Calculated properties

## SrCr2C2 (space group I4/mmm)
optB88-vdW results
formation energy: -0.11 eV per atom

## BaCuF5 (space group C2/m)
r2SCAN meta-GGA results
formation energy: -2.79 eV per atom

## Fe2Co5Si (space group Pbam)
r2SCAN+rVV10 results
remark: doubtful: it includes the strain energy of another functional's geometry
formation energy: -0.19 eV per atom

## NaBa4Sb3O12 (space group Im-3m)
r2SCAN+rVV10 results
formation energy: -2.45 eV per atom

## Cs4Te3Se2S (space group P1)
r2SCAN+rVV10 results
formation energy: -1.00 eV per atom

## Zn2Ta2O7 (space group C2/m), without spin polarization
r2SCANh results
formation energy: -2.50 eV per atom

## normal spinel Mg2SnO4
r2SCAN meta-GGA results
formation energy: -2.47 eV per atom

## K2Hg3Sn2S8 (space group Aea2)
DFT (PBEsol) results
formation energy: -0.54 eV per atom

## Ta4NiSi (space group I422)
r2SCAN meta-GGA results
formation energy: -0.49 eV per atom

## Ti4FeNi3Pb3Bi (space group R3m)
r2SCAN meta-GGA results
formation energy: -0.22 eV per atom

## RbBS2 (space group R-3c)
r2SCAN+rVV10 results
formation energy: -1.02 eV per atom

## Y2AlTeSeBr3Cl2 (space group Pcc2)
r2SCAN meta-GGA results
formation energy: -1.89 eV per atom

## YInN2 (space group Pna21)
r2SCAN meta-GGA results
formation energy: -0.91 eV per atom

## TlBiMn2O6 (space group R3)
r2SCAN+rVV10 results
formation energy: -1.70 eV per atom

## dolerophanite (Cu2O(SO4))
DFT (PBEsol) results
formation energy: -0.97 eV per atom
observed: formation enthalpy = -917 kJ/mol, or -1.188 eV/atom (powder, 298.15 K, HCl solution calorimetry)

## Au6InAl (space group C2/m)
r2SCAN meta-GGA results
formation energy: -0.15 eV per atom

## Sc2OsAg (space group P4/mmm)
DFT (PBEsol) results
formation energy: -0.44 eV per atom

## Li2MgC2O6 (space group R-3m)
HSE06 hybrid DFT results
formation energy: -1.92 eV per atom

## V0.25Nb0.75Al3 (space group I4/mmm), randomly substituted solid solution
r2SCAN meta-GGA results
formation energy: -0.44 eV per atom

## Hf4InAlC2 (space group P-6m2)
r2SCAN meta-GGA results
formation energy: -0.79 eV per atom

## Nb2AuC (space group P63/mmc)
PET-OMat-S (machine-learned potential) results
formation energy: -0.42 eV per atom

## Fe (space group I-43m)
r2SCAN meta-GGA results
formation energy: 0.10 eV per atom

## Pd0.492Pt0.508 (space group Fm-3m), random alloy
r2SCAN meta-GGA results
formation energy: -0.03 eV per atom

## Tl2PuBr6 (space group P21/c)
r2SCAN+U results
formation energy: -1.37 eV per atom

## Nb3Mo2Ru (space group Cmmm)
PET-OMat-S (machine-learned potential) results
formation energy: -0.18 eV per atom

## Ba3Gd2O7 (space group I4/mmm)
r2SCAN meta-GGA results
formation energy: -2.91 eV per atom

## C6H7AuN4 (space group P-1)
r2SCAN+rVV10 results
formation energy: 0.04 eV per atom

## TbInSiO5 (space group P21/c)
r2SCAN meta-GGA results
formation energy: -2.93 eV per atom

## Y2ScNiCu2Al3 (space group Amm2)
DFT (PBEsol) results
formation energy: -0.52 eV per atom

## B19 MoRh
WC results
formation energy: -0.22 eV per atom

## Cu2AuF8 (space group C2/m)
r2SCAN+U+rVV10 results
formation energy: -1.36 eV per atom

## RbK3Na2As2 (space group P3m1)
r2SCAN+rVV10 results
formation energy: -0.51 eV per atom